Researchers measured KYSe2O6 (Pnma, 40 atoms per cell, 298 K, diffraction) and found that its unit-cell volume is 662.2 Å³, or 16.55 Å³ per atom.
Researchers measured V3Ni (Cr3Si type (A15), Pm-3n, Z = 2) and found that its unit-cell volume is 104.6 Å³, or 13.08 Å³ per atom.
Researchers measured LuSeF (P63/mmc, Z = 4, powder X-ray diffraction) and found that its unit-cell volume is 243.8 Å³, or 20.32 Å³ per atom.
When LiAsSe2 (Cc, Z = 4, 100 K, diffraction) is measured, the unit-cell volume is 347.8 Å³, or 21.74 Å³ per atom.